Computed values

Within r2SCAN+rVV10 with HSE06 band edges, In on Cd's site in MgCd3Te4 (I-42m) (site 2b at 0 0 0.5, in the growth that favours it most) (remark: further charges may be stable) is found to have a defect formation energy at mid-gap of 0.09 eV.

C5H16N2O10Te2V2 (P-1, no. 2) was studied in r2SCAN+U+rVV10, where its energy above the convex hull equals 171 meV/atom, its volumetric mass density equals 2.77 g/cc and its formation energy with SOC equals -0.842 eV atom⁻¹.

WZnO4 (P2/c, no. 13) (temperature: 1600) was studied in PET-MAD, by classical dynamics at 300 K, where its linear expansion coefficient α at 300 K from uMLIP molecular dynamics equals 10.9 ppm/°C.

Within DFT (LDA), Mo2S3Se (P3m1, no. 156) (remark: doubtful: it includes the strain energy of another functional's geometry) is found to have an E_f of -1.1 eV atom⁻¹.

Within r2SCAN+U, CsRb2PuBr6 (P21/c) is found to have a magnitude of the Pu spin magnetic moment with spin-orbit coupling of 4.64 Bohr magnetons and a total spin magnetic moment with spin-orbit coupling of 4.86 μB per formula unit.

Within DFT (r2SCAN), the (100) surface of Cu5SiO4 (P21/c) is found to have an E_surf of 0.7 J/m^2.

GaCoLa3S7 (P6_3, no. 173) was studied in DFT (r2SCAN), where its net magnetic moment μ equals 0.0 μ_B/atom.

Within r2SCAN+rVV10, SnAgGeTe3 (P2_1/m, no. 11) is found to have an E_f of -0.1 eV atom⁻¹.

Ni4La3P4 (Immm, no. 71) was studied in DFT (r2SCAN), where its Drude plasma energy ħΩ_p equals 2.38 eV, its Fermi velocity vF (rms) equals 3.00 ×10⁵ m/s, its ρ·λ equals 27.5 ×10⁻¹⁶ Ω m², its smallest principal plasma frequency equals 1.22 eV, its ħω_p (max) equals 2.81 eV and its resistivity–mean free path product along the best axis equals 20.1 ×10⁻¹⁶ Ω m².

Negative charge carriers (e⁻) in CuGaS2O8 (C2/m, no. 12) was studied in HSE06+SOC, where its Seebeck coefficient at 300 K and a carrier concentration of 1e+18 cm⁻³ equals -417 μV/K, its Seebeck coefficient at 300 K and a carrier concentration of 1e+19 cm⁻³ equals -225 μV/K and its Seebeck coefficient at 300 K and a carrier concentration of 1e+20 cm⁻³ equals -75 μV/K.

Within r2SCAN+rVV10, GaIn4Tl3I8 (R-3m, no. 166) is found to have a theoretical band-gap energy (incl. SOC) of 1.37 eV.

Within r2SCAN+rVV10, Mg2Pb3S5 (R3m, no. 160) is found to have a hole effective mass (harmonic mean over directions) of 0.928 m0.

Within DFT (r2SCAN), InCu10Sr (Pmmm, no. 47) is found to have a free-carrier plasma energy without interband screening of 5.49 eV, a smallest principal Drude plasma energy ħω_p of 5.05 eV, a lowest bulk plasmon energy of 8.95 eV, a localized surface plasmon resonance quality factor −ε1/ε2 at 633 nm of 0.95, a solar absorptivity of the opaque material of 27 % and a luminous transmittance of a 10 nm thick film of 32 %.

Within DFT (r2SCAN), Au2InBi (Pmmm) is found to have a DOS within ~0.2 eV of EF of 0.410 states/eV per atom and an average electron speed at the Fermi level of 10.91 10⁵ m/s.

A neutral Pb interstitial in Pb6SSe3Te2 (C2/m) (36-atom cell, from the pure elements) was studied in DFT (r2SCAN) (remark: doubtful), where its E_form equals 2.2 eV.

RuHf2Ge2 (P4/mbm, no. 127) was studied in DFT (r2SCAN) (remark: metallic, and in good metals electrons carry most of the heat), where its B/G equals 2.11, its longitudinal speed of sound equals 4.93 km s⁻¹, its sound velocity vT (shear mode) equals 2.65 km s⁻¹, its average elastic wave velocity vm equals 2.96 km s⁻¹, its ΘD equals 343 K and its κ_min equals 0.86 W/(m·K).

10H-ZnS (P6_3mc, no. 186) was studied in DFT (r2SCAN), where its maximum squared thickness-shear coupling factor equals 0.4 %, its highest e31,f under substrate clamping equals 0.14 C m⁻² and its maximum energy harvesting figure of merit equals 0.3 GPa.

Within DFT (r2SCAN), Ru6HfCaB4 (Pmmm, no. 47) is found to have a product of resistivity and electron mean free path along the least favourable axis of 19.6 ×10⁻¹⁶ Ω m².

TiBeRbSe3 (P2_1/m, no. 11) was studied in hybrid DFT (HSE06), where its largest magnitude of the magnetisation integrated over one Ti-centred atomic sphere equals 0.83 Bohr magnetons.

A small electron polaron in Mg5Se4S (Immm, no. 71) was studied in DFT (r2SCAN) (remark: no self-trapped carrier was found), where its polaron binding energy equals 0.00 eV.

Within BLYP, Cu4ZrMg (F-43m, no. 216) is found to have a DOS within ~0.2 eV of EF of 0.480 states/eV per atom.

Within r2SCAN+U+rVV10, FeLiKBr4 (I-4, no. 82) is found to have a potassium electric field gradient (Vzz) of 1.00 ×10²¹ V/m², a η of the EFG at K of 0.00, a magnitude of CQ(K) of 1.46 MHz, a highest ν_NQR(K) of 0.728 MHz, a lithium electric field gradient (Vzz) of 0.049 ×10²¹ V/m² and a η of the EFG at Li of 0.00.

When PtS (P42/mmc) is measured, the volume is 18.36 Å³/atom (diffraction). tetragonal PtS was studied in DFT (r2SCAN), where its V/N equals 19 A^3/atom.

WNaRbS4 (P2_1/m, no. 11) was studied in r2SCAN+rVV10, where its V/N equals 28 A^3/atom.